First-principles data

Ta3CoS6 (space group #182) by DFT-r2SCAN -> incompressibility 91 GPa
PtLa2O4 (space group #139) by DFT-r2SCAN -> incompressibility 142 GPa
SnPd4 (space group #65) by DFT-r2SCAN -> incompressibility 146 GPa
Ba2Se3O8 (space group #2) by DFT-r2SCAN -> incompressibility 26 GPa
AlZrSc4 (space group #65) by DFT-r2SCAN -> incompressibility 67 GPa
beta-diarsenic tritelluride by r2SCAN+D4 -> incompressibility 31 GPa [measured: bulk modulus 37 GPa (295 K, synchrotron powder XRD in a diamond anvil cell)]
SnNbY (space group #129) by DFT-r2SCAN -> incompressibility 95 GPa
hcp yttrium by SCAN -> incompressibility 40 GPa [measured: bulk modulus 41 GPa (hcp)]
IrNb5 (space group #65) by DFT-r2SCAN -> incompressibility 212 GPa
MnNiAs (space group P-62m) by DFT-r2SCAN -> incompressibility 118 GPa
PdAgSn4 (space group P4/mmm) by DFT-HSE06 -> incompressibility 71 GPa
Hg3AsS4Br (space group #186) by DFT-r2SCAN -> incompressibility 26 GPa
Hf3ScMnN5 (space group #156) by DFT-r2SCAN -> incompressibility 221 GPa
AuCrSnSe3 (space group Cmcm) by DFT-r2SCAN -> incompressibility 53 GPa
Cu2BaO2 (space group #141) by DFT-r2SCAN -> incompressibility 76 GPa
EuPt2Si2 (space group P4/nmm) by DFT-r2SCAN -> incompressibility 140 GPa